Computed values

La₂YPd₂AgIn₃ [No. 38]
functional: r²SCAN
volume: 23.9 Å³/atom

tin selenohypodiphosphate (Sn₂P₂Se₆) [No. 14]
functional: r2SCAN+D3
volume: 25.9 Å³/atom
experiment: volume = 25.23 Å³/atom (diffraction)

Ce₂P₃N₇ [No. 15]
functional: r²SCAN
volume: 12.2 Å³/atom

YPtSiGe [No. 38], superlattice with 1/1 periodicity
functional: PET-OMAD-S (machine-learned potential)
volume: 18.4 Å³/atom

cubic BaCl2 [Fm-3m]
functional: r2SCAN+rVV10
volume: 32.3 Å³/atom
experiment: volume = 32.95 Å³/atom (diffraction)

Y₃Au₅Al₆ [No. 59]
functional: r²SCAN
volume: 19.0 Å³/atom

LaSnF₇ [No. 14]
functional: r²SCAN
volume: 16.4 Å³/atom

Fe2HfSi [Fm-3m]
functional: r²SCAN
volume: 12.5 Å³/atom

ScNi₄Pd [No. 216]
functional: r²SCAN
volume: 12.7 Å³/atom

PbSnO3 [R-3]
functional: GGA-PBEsol
volume: 16.5 Å³/atom
experiment: PbSnO3 (Fd-3m): volume = 15.39 Å³/atom (diffraction)

Ti₃O₃N₂ [No. 63]
functional: HSE06+D3
volume: 11.1 Å³/atom

BaSnS₃ [No. 12]
functional: HSEsol
volume: 25.1 Å³/atom

K₂PdHg₂Cl₈ [No. 12]
functional: r²SCAN
volume: 27.0 Å³/atom

Zr₂TaBC₂ [No. 63]
functional: r²SCAN
volume: 12.6 Å³/atom

RbCeCl₅ [No. 15]
functional: r2SCAN+rVV10
volume: 30.6 Å³/atom

cadmium manganite (CdMn₂O₄) [No. 74]
functional: r2SCAN+rVV10
volume: 11.6 Å³/atom

SrₓBa₁₋ₓBi₂Ta₂O₉ (x = 0.5) [No. 139], configurationally random alloy
functional: r²SCAN
remark: The cell didn't keep the structure that is given, since the atoms of one kind of site moved 0.47 Å together, so its values are those of a distorted form
volume: 14.0 Å³/atom

SrCu₂(TeO₃)₂Cl₂ [No. 4]
functional: r²SCAN
volume: 16.7 Å³/atom

lead hafnate (PbHfO₃) [No. 46]
functional: LDA+U
volume: 14.6 Å³/atom
experiment: PbHfO3 (Pbam): volume = 13.97 Å³/atom (diffraction)

silicon carbide (SiC) [No. 12], -1.2% [100] uniaxial strain
functional: GFN1-xTB (tight binding)
volume: 11.5 Å³/atom
experiment: unstrained SiC (51-layer polytype, R3m): volume = 10.34 Å³/atom (diffraction)

orthorhombic CuGeO3 [Pmma]
functional: CHGNet 0.3.0+D3(BJ) (machine-learned potential)
remark: not the ground state
volume: 11.8 Å³/atom
experiment: volume = 11.95 Å³/atom (diffraction)

Ge₇S₂SeTe₄ [No. 160]
functional: LDA
volume: 23.1 Å³/atom

yttrium disilicate (Y₂Si₂O₇) [No. 96]
functional: r²SCAN
volume: 12.2 Å³/atom
experiment: Y2Si2O7 (C2/m): volume = 12.91 Å³/atom (100 K, diffraction)

C15 ZrCr₂ [No. 227]
functional: HSEsol
volume: 14.3 Å³/atom
experiment: volume = 15.65 Å³/atom (diffraction)

antiperovskite Sc₃AlC
functional: r²SCAN
volume: 18.2 Å³/atom

Te₅Br₂ [No. 15]
functional: r2SCAN+rVV10
volume: 34.4 Å³/atom

ScMgZrPd [P4mm]
functional: r²SCAN
volume: 19.9 Å³/atom

Fe₄IrNiGe₂ [No. 115]
functional: GGA-PBEsol
volume: 11.9 Å³/atom

CaMo₂O₄ [No. 63]
functional: r2SCAN+U
volume: 12.0 Å³/atom

SmCdB₅O₁₀ [No. 14]
functional: r²SCAN
volume: 9.5 Å³/atom

CsScHf3N5 [R3m], no spin
functional: r2SCAN+rVV10
volume: 13.6 Å³/atom

CaPdBi [No. 216]
functional: r²SCAN
volume: 25.8 Å³/atom